First-principles data

MnCr2O4 (Fd-3m) by DFT-r2SCAN → maximum local moment m<sub>max</sub> 3.93 μ_B, spontaneous magnetization 0.31 T, min(E<sub>non</sub>-FM) − E<sub>FM</sub> -46 meV per magnetic atom [measured: saturation moment per atom = 0.1714 μB (net low-temperature moment based on neutron diffraction)]
Fe1 Mg2 Nd1 O6 (#7) by r2SCAN+U (remark: 4f moments left out) → maximum local moment m<sub>max</sub> 2.68 μ_B, spontaneous magnetization 0.00 T, min(E<sub>non</sub>-FM) − E<sub>FM</sub> -1 meV per magnetic atom
O11 Ti6 (#1) by r2SCAN+U → maximum local moment m<sub>max</sub> 0.60 μ_B
As4 Fe1 Ni1 (#10) by DFT-r2SCAN → maximum local moment m<sub>max</sub> 0.98 μ_B, spontaneous magnetization 0.00 T, unsigned degree of spin polarisation at E<sub>F</sub> 0.00 %, min(E<sub>non</sub>-FM) − E<sub>FM</sub> -6 meV per magnetic atom
C5 Co5 Na1 Y4 (#84) by DFT-r2SCAN → maximum local moment m<sub>max</sub> 1.48 μ_B, spontaneous magnetization 0.00 T, unsigned degree of spin polarisation at E<sub>F</sub> 0.00 %
Co3 Fe8 O16 Zn1 (#1) by r2SCAN+U → maximum local moment m<sub>max</sub> 3.96 μ_B, spontaneous magnetization 0.74 T, min(E<sub>non</sub>-FM) − E<sub>FM</sub> -174 meV per magnetic atom
Al1 Fe2 N3 (#156) by r2SCAN+rVV10 → maximum local moment m<sub>max</sub> 3.22 μ_B, spontaneous magnetization 0.00 T, min(E<sub>non</sub>-FM) − E<sub>FM</sub> -480 meV per magnetic atom
Ce2CoSi2 (C2/m) by DFT-r2SCAN (remark: the magnetic order is undecided) → maximum local moment m<sub>max</sub> 0.91 μ_B, spontaneous magnetization 0.10 T, unsigned degree of spin polarisation at E<sub>F</sub> 61 %
Fe3 Sc2 Si1 (#194) by DFT-r2SCAN → maximum local moment m<sub>max</sub> 2.37 μ_B, spontaneous magnetization 0.00 T, unsigned degree of spin polarisation at E<sub>F</sub> 0.00 %, min(E<sub>non</sub>-FM) − E<sub>FM</sub> -53 meV per magnetic atom
Cu1 In4 N4 (#187) by DFT-r2SCAN (remark: the magnetic order is undecided) → maximum local moment m<sub>max</sub> 0.18 μ_B, spontaneous magnetization 0.08 T, unsigned degree of spin polarisation at E<sub>F</sub> 60 %, min(E<sub>non</sub>-FM) − E<sub>FM</sub> -1 meV per magnetic atom
GaMo4S8 (F-43m) by DFT-r2SCAN (remark: the magnetic order is undecided) → maximum local moment m<sub>max</sub> 0.18 μ_B, spontaneous magnetization 0.05 T, min(E<sub>non</sub>-FM) − E<sub>FM</sub> 1 meV per magnetic atom
Re1 U2 (#12) by DFT-r2SCAN → maximum local moment m<sub>max</sub> 0.87 μ_B, spontaneous magnetization 0.00 T, unsigned degree of spin polarisation at E<sub>F</sub> 0.00 %
Co2 Fe3 Mn3 Ni4 (#99) by DFT-r2SCAN → maximum local moment m<sub>max</sub> 3.76 μ_B, spontaneous magnetization 2.26 T, unsigned degree of spin polarisation at E<sub>F</sub> 63 %, min(E<sub>non</sub>-FM) − E<sub>FM</sub> 21 meV per magnetic atom
Cu1 Mn1 Te4 (#10) by r2SCAN+rVV10 (remark: the magnetic order is undecided) → maximum local moment m<sub>max</sub> 3.91 μ_B, spontaneous magnetization 0.28 T, unsigned degree of spin polarisation at E<sub>F</sub> 19 %, min(E<sub>non</sub>-FM) − E<sub>FM</sub> 0.0 meV per magnetic atom
Bi2 In1 Mn3 O11 (#201) by DFT-HSE06 (remark: the magnetic order is undecided) → maximum local moment m<sub>max</sub> 2.60 μ_B, spontaneous magnetization 0.52 T, min(E<sub>non</sub>-FM) − E<sub>FM</sub> 47 meV per magnetic atom
B2 Li2 Ni1 Rh5 (#127) by DFT-r2SCAN (remark: the magnetic order is undecided) → maximum local moment m<sub>max</sub> 0.92 μ_B, spontaneous magnetization 0.00 T, unsigned degree of spin polarisation at E<sub>F</sub> 0.00 %, min(E<sub>non</sub>-FM) − E<sub>FM</sub> 0.0 meV per magnetic atom